DFT-HSE06 predicts that monoclinic potassium carbodiimide (C2/m) has a calculated minimum direct band gap of 4.74 eV.

r2SCAN+rVV10 gives orthorhombic strontium hydride iodide (Pnma) a calculated minimum direct band gap of 4.18 eV.

DFT-HSE06 predicts that rhombohedral dipotassium magnesium dicarbonate (R$\bar{3}$m) has a calculated minimum direct band gap of 6.18 eV.

DFT-HSE06 gives monoclinic Ba(OH)$_2$·H$_2$O (Pm) a calculated minimum direct band gap of 6.81 eV.

r2SCAN+rVV10 predicts that cubic potassium silicofluoride (Fm$\bar{3}$m) has a calculated minimum direct band gap of 8.70 eV. In the lab, it shows an optical gap of 9.6 eV (powder, 7.3 K, exciton peak in synchrotron VUV luminescence excitation spectrum).

HSE06+D3 gives rhombohedral thallous chloride (R$\bar{3}$m) a calculated minimum direct band gap of 4.55 eV. When TlCl (CsCl structure, Pm-3m) is measured, the smallest direct gap is 3.41 eV (4.2 K, X6+ to X6-).

r2SCAN+rVV10 gives orthorhombic NaGaI$_3$Br (P2$_1$2$_1$2$_1$) a calculated minimum direct band gap of 3.02 eV.

HSE06+D3 gives rhombohedral BiAlO$_3$ a calculated minimum direct band gap of 4.10 eV, a bandgap calculated with spin–orbit coupling (SOC) of 3.67 eV, a crystal density of 8.82 g cm⁻³ and an energy above the lowest-energy combination of other phases of 16 meV atom⁻¹. In the lab, it shows a density of 8.201 g/cm³ (perovskite, from unit-cell volume).